r2SCAN+rVV10 gives ordered Mg0.2Cd0.8Te [R3m, rhombohedral] a shortest Mg–Te bond length of 2.79 Å and a shortest Cd–Te bond length of 2.82 Å.
DFT-r2SCAN predicts that Ba8PdAg2 [C2/m, monoclinic] has an elastic constant C44 of 3.6 GPa, an elastic constant C55 of 7.1 GPa, an elastic constant C66 of 6.8 GPa, an elastic constant C15 of -1.9 GPa, an elastic constant C25 of -0.4 GPa and an elastic constant C35 of 0.9 GPa.
DFT-r2SCAN gives CsCO2N5 [C2/c, monoclinic] a cesium 5p occupation number per atom of 6.0, a normalized first moment of the occupied Cs 5p projected density of states about the VBM of -5.37 eV, a carbon 2p occupation number per atom of 2.1, a normalized first moment of the occupied C 2p projected density of states about the VBM of -4.46 eV, an oxygen 2p occupation number per atom of 4.4 and a normalized first moment of the occupied O 2p projected density of states about the VBM of -2.88 eV.
r2SCAN+rVV10 predicts that the C8H12Li2N2O13(010) surface [P21/m, monoclinic] (terminated by HO2 (out of C2HO2) over 2 H, 2 C (out of C2HO2), O, O, O, 2 C, 3 H, Li2O3N2, 3 H, 2 C, O, O, O and C2HO2) has a surface energy σ of 0.40 J/m2.
DFT-r2SCAN gives U2TiS5 [Pnma] a shortest Ti–S bond length of 2.42 Å and a shortest U–S bond length of 2.79 Å.
DFT-r2SCAN predicts that La4PdAl [P21/m, monoclinic] has a real part of the dielectric function at 633 nm of -9.7 and a dielectric loss factor ε″ at 633 nm wavelength of 23.
DFT-r2SCAN gives MoGaAl [P-1] an average volume of molybdenum atoms by Bader partitioning of 20.7 Å3, an average volume of gallium atoms by Bader partitioning of 15.3 Å3 and an average volume of aluminum atoms by Bader partitioning of 9.5 Å3.
rMS-RPBEl predicts that NbAu2 [P6/mmm, hexagonal] has an average volume per atom of 16.9 Å³/atom. Experiment gives it a volume of 16.69 Å³/atom (diffraction).
r2SCAN+rVV10 shifted to the HSE06 gap gives Pb2AuI7 [P-1, triclinic] a long-wavelength refractive index of 2.81, a clamped-ion dielectric permittivity ε(∞) of 7.87, a refractive index at a wavelength of 589 nm of 2.92, a static electronic birefringence of 0.832, an optical anisotropy Δn (589 nm) of 1.099 and an E_onset (direct absorption, α = 1/μm) of 1.53 eV.
DFT-r2SCAN predicts that the (110) surface of rock-salt GaTe [Fm-3m] (ending in half a plane of GaTe over GaTe) has a direction-averaged surface stress (tensile positive) of 1.0 N/m.
DFT-r2SCAN gives Sr9Cu2Zn4O14 [C2/m, monoclinic] an average volume per atom of 15.4 Å³/atom. As measured, it has a volume of 15.44 Å³/atom (diffraction).
DFT-r2SCAN predicts that Y2Al2Ge2C [I4/mmm, tetragonal] has a N(EF) of 0.11 per eV per atom.